First-principles data

We ran r2SCAN+rVV10 on C₄H₉NO₂ in C2/c, No. 15 and found that its average volume per atom is 8 Å3/atom. Measurements on C4H9NO2 (C2/c) find a volume of 8.46 Å³/atom (150 K, diffraction). We ran DFT (r2SCAN) on monoclinic ErLiO₂ and found that its average volume per atom is 12 Å3/atom. When it is measured, the volume is 12.66 Å³/atom (diffraction).